Formula  Space group  Case  Theory  Remark  Result  lab value
GdMo$_{5}$O$_{8}$  P2$_{1}$/c, #14  -  r²SCAN+U  -  calculated direct band gap 1.61 eV  -
TlAgPu$_{2}$Br$_{8}$  P2/m, #10  -  HSE06  -  calculated direct band gap 2.86 eV  -
CsK$_{2}$YbCr$_{2}$O$_{8}$  Cm, #8  -  HSE06  -  calculated direct band gap 2.28 eV  -
Ba$_{5}$In$_{4}$Sb$_{6}$  Pmmn, #59  -  HSE06  -  calculated direct band gap 0.75 eV; bandgap calculated with spin–orbit coupling (SOC) 0.67 eV  -
Li(H2SeO3)(HSeO3)  Pc  on the r2SCAN structure  LC-ωPBE  -  calculated direct band gap 11.51 eV  optical gap 4.9 eV (single crystal, 298 K, approximate value, optical absorption edge)
Ni$_{3}$TeO$_{6}$  R$\bar{3}$, #148  -  HSE06  -  calculated direct band gap 3.79 eV; bandgap calculated with spin–orbit coupling (SOC) 3.77 eV  Ni3TeO6 (R3): band gap 2.6 eV (single crystal, optical transmittance)
C$_{13}$H$_{10}$ClNO  P$\bar{1}$, #2  -  HSE06  -  calculated direct band gap 4.06 eV; bandgap calculated with spin–orbit coupling (SOC) 4.02 eV  -
NaHgF4  C2/m  -  HSE06  -  calculated direct band gap 2.32 eV; bandgap calculated with spin–orbit coupling (SOC) 2.11 eV  -
RbLuTe$_{4}$  P4/nbm, #125  -  r²SCAN+rVV10  -  calculated direct band gap 1.17 eV; bandgap calculated with spin–orbit coupling (SOC) 0.18 eV  -
TlSrF$_{5}$  C2/c, #15  -  HSE06  -  calculated direct band gap 5.29 eV; bandgap calculated with spin–orbit coupling (SOC) 5.13 eV; calculated direct gap E$_{g}$,dir with spin-orbit coupling included 5.26 eV  -
C$_{24}$H$_{22}$I$_{6}$S$_{6}$  P$\bar{1}$, #2  -  HSE06  -  calculated direct band gap 1.47 eV; bandgap calculated with spin–orbit coupling (SOC) 1.32 eV; calculated direct gap E$_{g}$,dir with spin-orbit coupling included 1.35 eV  -
C$_{2}$H$_{6}$Br$_{2}$S  P2$_{1}$/c, #14  -  HSE06  -  calculated direct band gap 3.53 eV; bandgap calculated with spin–orbit coupling (SOC) 3.46 eV  -
KNaSrBr$_{4}$  Imma, #74  -  HSE06  -  calculated direct band gap 5.24 eV; bandgap calculated with spin–orbit coupling (SOC) 5.16 eV  -
LiAuF$_{4}$  C2/c, #15  -  r2SCAN  -  calculated direct band gap 2.69 eV; bandgap calculated with spin–orbit coupling (SOC) 2.60 eV  -
Cs6HCl3F2  C2/m  -  HSE06  -  calculated direct band gap 4.72 eV; bandgap calculated with spin–orbit coupling (SOC) 4.68 eV  -
Sr2AgPuO6  C2/m  -  HSE06  -  calculated direct band gap 2.10 eV  -
RbLiHg2F8  P-1  -  HSE06  -  calculated direct band gap 2.36 eV; bandgap calculated with spin–orbit coupling (SOC) 2.19 eV  -
Zn$_{3}$Zr$_{2}$O$_{7}$  Cmc2$_{1}$, #36  -  HSE06  -  calculated direct band gap 4.56 eV; bandgap calculated with spin–orbit coupling (SOC) 4.56 eV  -
La3As2O7Br  P42/mnm  -  HSE06  -  calculated direct band gap 4.26 eV; bandgap calculated with spin–orbit coupling (SOC) 4.27 eV  -
8H-SiC  -  -  HSE06  -  calculated direct band gap 4.45 eV; density ρ 3.24 g/cm³; E$_{hull}$ (compound itself excluded from the hull) -274 meV per atom  SiC (6H, P63mc): density 3.211 g/cm³ (300 K); SiC (cubic, F-43m): smallest direct gap 6.0 eV (300 K)
Pr$_{2}$(C$_{2}$O$_{4}$)$_{3}$·6H$_{2}$O  P$\bar{1}$, #2  -  r²SCAN+rVV10  4f levels left out  calculated direct band gap 3.71 eV  -
K2P2O5F2  C2/c  -  r2SCAN  -  calculated direct band gap 6.02 eV  -
CsYSiO$_{4}$  P2$_{1}$/m, #11  -  HSE06  -  calculated direct band gap 6.22 eV; bandgap calculated with spin–orbit coupling (SOC) 6.22 eV  -
ordered Sn$_{0.5}$Ge$_{0.5}$Te  R3m, #160  -  HSE06  -  calculated direct band gap 1.33 eV; bandgap calculated with spin–orbit coupling (SOC) 0.00 eV  -
CsNd$_{2}$CuSe$_{3}$S  Cmcm, #63  -  HSE06  4f levels left out  calculated direct band gap 1.64 eV; bandgap calculated with spin–orbit coupling (SOC) 1.54 eV  -
IrSe$_{2}$  P$\bar{1}$, #2  -  HSE06  -  calculated direct band gap 1.05 eV; bandgap calculated with spin–orbit coupling (SOC) 0.79 eV; calculated direct gap E$_{g}$,dir with spin-orbit coupling included 1.03 eV  IrSe2 (orthorhombic, Pnma): optical gap 1.0 eV (polycrystal, p-type, approximate value)
Na8Ti5O14  P-1  -  HSE06  -  calculated direct band gap 5.35 eV; bandgap calculated with spin–orbit coupling (SOC) 5.32 eV  -
AsP3  Pm  -  HSE06  -  calculated direct band gap 0.51 eV; bandgap calculated with spin–orbit coupling (SOC) 0.39 eV; calculated direct gap E$_{g}$,dir with spin-orbit coupling included 0.51 eV  -
MgCdZn$_{2}$S$_{4}$  I$\bar{4}$2m, #121  -  HSE06  -  calculated direct band gap 3.21 eV  -
PtGaIrSiS$_{2}$  P2$_{1}$, #4  -  HSE06  -  calculated direct band gap 1.71 eV; density ρ 9.22 g/cm³; E$_{hull}$ (compound itself excluded from the hull) 76 meV per atom  -
Sr$_{4}$TiN$_{4}$  P$\bar{1}$, #2  -  HSE06  -  calculated direct band gap 2.13 eV; bandgap calculated with spin–orbit coupling (SOC) 1.94 eV  -
Ca$_{5}$Y$_{7}$Al$_{16}$Cr$_{2}$Si$_{2}$O$_{48}$  P1, #1  -  HSE06  -  calculated direct band gap 1.66 eV  -